Calculated properties

tetragonal Fe₃P (triiron phosphide) [I4̄] by vdW-DF-cx → E_form -0.4 eV atom⁻¹; vs experimental value: formation enthalpy = -164.1 kJ/mol (298 K, relative to white phosphorus)
monoclinic gallium oxide, O 1s core-level photoemission by HSE06 hybrid DFT → BE relative to the VBM 527.08 eV
triclinic Au2 Ba1 Se1 Si1 Te3 [P1], +1.6% uniaxial strain along [100], other dimensions held by r2SCAN meta-GGA → E_strained − E_unstrained 0.916 meV per atom, axial stress under uniaxial loading (tensile positive) 0.558 GPa
cubic zirconium oxysulfide, oxygen vacancy by r2SCAN with HSE06 band edges (remark: further charges may be stable) → number of unpaired electrons in the +2 charge state 0.00, number of unpaired electrons in the +1 charge state 1, number of unpaired electrons in the 0 charge state 0.00
P3̄m1 TiTe₂(0001)/I4₁md TaP(001), coincidence cell 3 by r2SCAN+rVV10 → minimum distance across the interface d_min 2.72 Å, contact potential 0.517 eV
tetragonal Co1 Ni1 Pd2 [I4/mmm] by DFT-LDA → D(E) averaged from about 0.2 eV below to about 0.2 eV above EF 1.236 states/eV per atom, mean Fermi speed 2.787 10⁵ m/s, spin polarization near the Fermi level -67.05 %, Voigt–Reuss–Hill shear modulus 102.6 GPa, VRH-averaged elastic modulus E 268.6 GPa, C11 325.1 GPa
YCrₓP₁₋ₓO₄ (x = 0.75) [I4₁22], random-alloy phase by r2SCAN+U → site-averaged size of the atomic-sphere spin moment on chromium 0.79 Bohr magnetons
Cs3Ba(AsO4)2 [C2/m] by HSE06 hybrid DFT → largest magnitude of the magnetisation integrated over one O-centred atomic sphere 0.40 Bohr magnetons
tetragonal Ag1 Sc1 Y4 [P4/mmm] by r2SCAN meta-GGA → electronic density of states at the Fermi level N(EF) 0.99 per eV per atom
rhombohedral Mg2 O6 Si1 Zr1 [R3] by GGA-PBEsol → static dielectric constant ε0 17
monoclinic Bi3 Se2 Te2 [C2/m] by r2SCAN+rVV10 → interband ε2 at 3 eV 22, interband ε2 at 5 eV 6.9
tetragonal Ba1 Cu1 Ga1 Ge2 [I4̄m2] by r2SCAN meta-GGA → occupation n_5p per Ba atom 5.9, centroid of the occupied Ba 5p PDOS (EF = 0) -13.71 eV, occupation n_3d per Cu atom 9.8, centroid of the occupied Cu 3d PDOS (EF = 0) -3.04 eV, occupation n_4s per Ga atom 1.2, centroid of the occupied Ga 4s PDOS (EF = 0) -6.82 eV
triclinic La3 N5 P1 [P1̄] by r2SCAN+rVV10 → E_form -1.4 eV atom⁻¹
cubic Fe1 Mo3 [Pm3̄n] by BEEF-vdW → bulk elastic modulus 231 GPa
Pt6ZnIn [P4/mmm] by r2SCAN meta-GGA → E_form -0.4 eV atom⁻¹
TiCrC2 [R-3m] by the RPA on formation and cohesion (on r2SCAN's orbitals) → cohesive energy in the random-phase approximation 6.02 eV atom⁻¹
monoclinic As4 Ba2 Fe3 Ir1 [P2] by r2SCAN meta-GGA → largest local moment 2.89 Bohr magnetons, saturation magnetization 0.12 T, spin polarization ratio at the Fermi energy (absolute value) 27 %, lowest energy among non-FM spin configurations, referenced to FM -161.1 meV per magnetic atom
monoclinic ordered Hf₂Zr₀.₅Ti₀.₅N₂O₃ [Cm], at 2 GPa by r2SCAN meta-GGA → average volume per atom 13 Å3/atom
Ga3AsS3 [Pmn21] by r2SCAN meta-GGA → acceptor ionisation energy in the hydrogen-like model 99.8 meV, acceptor Bohr radius 6.8 Å, hydrogenic donor binding energy 33.2 meV, hydrogenic donor radius 21.9 Å, effective static dielectric constant seen by a point charge 9.9
Mg5MnO6 [C2/m] by r2SCAN+U → hole eff. mass (b direction) 7.5 m0, effective hole mass along a direction 7° from the a axis 40 m0
SrGeO3 [P21/c] by r2SCAN meta-GGA → average volume per atom 15 Å3/atom; vs experimental value: SrGeO3 (C2/c): volume = 15.91 Å³/atom (293 K, diffraction)
tetragonal Ag3 Ba2 Cu1 Sb4 [P4̄m2] by r2SCAN+rVV10 → spectral reflectance R(λ) at 450 nm 48 %, spectral reflectance R(λ) at 550 nm 41 %, spectral reflectance R(λ) at 633 nm 37 %, spectral reflectance R(λ) at 650 nm 35 %
rutile germanium dioxide [P4₂/mnm], fluorine atom occupying an oxygen lattice site neighboring a silicon atom occupying a germanium lattice site by PBE0 → pair binding energy (> 0 is attractive) for F_O[+1] + Si_Ge[0] -> (F_O-Si_Ge)[+1] 0.12 eV
trigonal As2 Cu1 Ga1 Se6 [P3̄1c] by HSE06+D3(BJ) → theoretical direct gap Eg,dir 0.718 eV